Calculated properties

Calculations on Mo1 Ta1 W1 (space group I4mm) with r²SCAN yield a B0 of 267 GPa.
With r²SCAN, we obtain for L12 FeNi₃ a B0 of 211 GPa.
With MACE-MPA-0 (machine-learned potential), we obtain for Hf1 Li1 Rh1 Sn1 (space group F-43m) a B0 of 144 GPa.
Calculations on rhodochrosite (manganese carbonate) with optB88-vdW, Reuss's bound, as under hydrostatic pressure yield a B0 of 102 GPa. Experiment gives it a bulk modulus of 107 GPa (calcite structure, powder, 300 K, high-pressure energy-dispersive XRD).
Calculations on Ni20 P6 Ti3 (space group R3m) with r²SCAN yield a B0 of 205 GPa.
With r²SCAN, we obtain for B6 Co1 Zr2 (space group Pbam) a B0 of 236 GPa.
Calculations on Au1 In1 Mg4 (space group Pmmm) with r²SCAN yield a B0 of 44 GPa.
Calculations on Cr8 Hf1 Nb3 (space group P3m1) with r²SCAN yield a B0 of 214 GPa.
With r²SCAN, we obtain for Cu2 Pt1 Sc4 Zn1 (space group R-3m) a B0 of 103 GPa.
Calculations on Co2 Fe1 Pb3 (space group Pmma) with r²SCAN yield a B0 of 73 GPa.
With SevenNet-l3i5 (machine-learned potential), we obtain for HfCoSi (space group R-3m) a B0 of 146 GPa.
Calculations on YSc3Ni4 (space group P21/m) with r²SCAN yield a B0 of 94 GPa.
With r²SCAN, we obtain for Ce1 Cu1 Si1 (space group P6₃/mmc) a B0 of 79 GPa.
Calculations on FePd3 (space group I4/mmm) with r²SCAN yield a B0 of 184 GPa. When FePd3 (atomically ordered cubic (Cu3Au type), Pm-3m) is measured, the bulk modulus is 183 GPa (high-pressure powder neutron diffraction).
With r2SCAN+rVV10, we obtain for B7O2N5F2 (space group P21/m) a B0 of 52 GPa.
With r²SCAN, we obtain for Cr1 Mn1 Ta1 W1 (space group F-43m) a B0 of 276 GPa.